With PET-OMat-S (machine-learned potential), we obtain for ordered Na0.5Li0.5CaAs0.5P0.5 (space group Pmm2, No. 25) (1 + 1 superlattice) a volume of 25.4 Å³ per atom. Calculations on Br6PbRbTl (space group P312, No. 149) (+1.5% biaxial strain in the (11-20) plane, other dimensions held) with r²SCAN+rVV10 yield a calculated band gap of 1.61 eV. Calculations on Y8Rh5C12 (space group C2/m) with DFT-r2SCAN yield a nearest neighbours (C–C) of 1.29 Å, a nearest neighbours (Rh–C) of 1.95 Å and a nearest neighbours (Y–C) of 2.35 Å. With GW (G₀W₀@r²SCAN), we obtain for HLiO7SrTa2 (space group Ama2, No. 40) a calculated least direct gap of 4.49 eV, a quasiparticle weight at valence top of 0.76, a quasiparticle weight at conduction bottom of 0.82, a calculated band gap with spin-orbit coupling of 4.45 eV and a calculated least direct gap with spin-orbit coupling of 4.47 eV. With DFT-r2SCAN, we obtain for H_i at the Al0.25Ga0.75As/GaAs(001) heterointerface (1.56×10¹⁴ per cm²) a segregation energy (from the interior of GaAs) of -0.05 eV, a segregation energy (from the interior of Al0.25Ga0.75As) of 0.00 eV and a partition energy (inside Al0.25Ga0.75As less inside GaAs) of -0.05 eV. With DFT-r2SCAN, we obtain for skutterudite Os4P12Y a plasma frequency of 1.70 eV, a rms Fermi velocity of 2.49 ×10⁵ m/s and a resistivity times mean free path of 46.3 ×10⁻¹⁶ Ω m². Calculations on AlBiCu2Se4 (space group I-42m, No. 121) with r²SCAN + spin-orbit coupling (remark: The undoped crystal's own electrons and holes change the coefficient by 10 μV/K or more up to 10¹⁹ per cm³ at 300 K, up to 10²⁰ at 600 K and up to 10²⁰ at 900 K, and the second set's often at heavier doping and lower temperature too. Those values hang on the gap, and on giving electrons and holes the same relaxation time. r2SCAN usually makes a gap too narrow. HSE06 gives these bands a gap of 0.38 eV) yield a undoped conductivity over relaxation time (a, 300 K) of 0.35 ×10¹⁸ per Ω m s, a undoped conductivity over relaxation time (a, 600 K) of 2.9 ×10¹⁸ per Ω m s, a undoped conductivity over relaxation time (a, 900 K) of 7.2 ×10¹⁸ per Ω m s, a undoped conductivity over relaxation time (c, 300 K) of 0.093 ×10¹⁸ per Ω m s, a undoped conductivity over relaxation time (c, 600 K) of 0.70 ×10¹⁸ per Ω m s and a undoped conductivity over relaxation time (c, 900 K) of 1.6 ×10¹⁸ per Ω m s. With DFT-HSE06, we obtain for oxygen-site fluorine in In4O12Sn3 (space group P1, No. 1) (site 1a at 0.08 0.59 0.91) (remark: further charges may be stable) a transition level above valence band (+1/0) of 2.75 eV and a transition level below conduction band (+1/0) of 0.00 eV. Calculations on hexagonal GaO3Y (space group P63cm, No. 185) (at 600 K) with DFT-r2SCAN yield a frequency below which heat is carried (50%) of 66 cm-1 and a frequency below which heat is carried (90%) of 154 cm-1. Calculations on Cl8Ge2PuRb (space group P-1, No. 2) with r²SCAN+U yield a volume of 32.5 Å³ per atom. Calculations on CuAuZnSiSe4 (space group I-4) with r²SCAN+SOC yield a calculated band gap of 0.68 eV. As measured, Sr2Ta2O7 (Cmc21) has a volume of 13.84 Å³/atom (diffraction). Calculations on strontium pyrotantalate (space group C2/m, No. 12) with DFT-r2SCAN yield a volume of 17.9 Å³ per atom.